DFT results

[r2SCAN, of the electrons alone, at long wavelengths] Pb₂CaO₃ (Immm): n = 2.817, optical birefringence = 0.352
[DFT (r2SCAN)] post-perovskite PtCaO₃: electronic dielectric constant = 6.39, lowest zone-centre optical mode frequency = 107 cm^-1, highest Γ-point phonon frequency including LO–TO splitting = 694 cm^-1, mean wavenumber of the polar vibrational modes = 275 cm^-1
[r2SCAN+rVV10] RuAgF₄ (P2₁/c): computed Eg^dir = 0.70 eV
[PBEsol+DMFT at 600 K with a fixed double counting, paramagnetic] Ti2Mn3Ge3O (P63/mcm), double counting: fixed, kelvin: 600: DMFT spectral gap in the paramagnetic state = 0.0 eV, max. long-lived local moment mz (DMFT, PM phase) = 3.8 μ_B, largest unscreened (instantaneous) local moment along one axis within DMFT = 3.90 μ_B
[DFT (r2SCAN)] CaYPd2 (R3): D_calc = 6.06 g/cc, E_coh = 4.35 eV atom⁻¹, DOS at EF = 0.37 per eV per atom
[DFT (r2SCAN)] La2ZnPtO6 (P21/c): magnetic moment per atom = 0.00 Bohr magnetons per atom
[DFT (r2SCAN)] WHfC₂ (P3̄m1): enthalpy of formation = -0.20 eV atom⁻¹
[r2SCAN+rVV10] RbS (P6₃/mmc): computed VBM–CBM gap = 2.02 eV
[DFT (r2SCAN)] Sn₂Zr₆Ge (P6̄2m): D_calc = 7.16 g/cc, energy above the convex hull of competing phases = -21 meV/atom, E_coh = 5.61 eV atom⁻¹, DOS at EF = 0.36 per eV per atom
[r2SCAN+U] chromium monoxide (CrO) (P4/mbm): maximum on-site magnetic moment = 2.98 μ_B, magnetisation μ0M = 0.00 T, energy change from FM to the most stable non-FM ordering = -269 meV per magnetic atom
[DFT (r2SCAN)] BeCoLaSi₂ (I4̄m2): magnetic moment per atom = 0.00 Bohr magnetons per atom
[DFT (r2SCAN)] hcp elemental sodium: atomic volume = 36.7 Å³/atom [lab value: volume = 37.81 Å³/atom (5 K, diffraction)]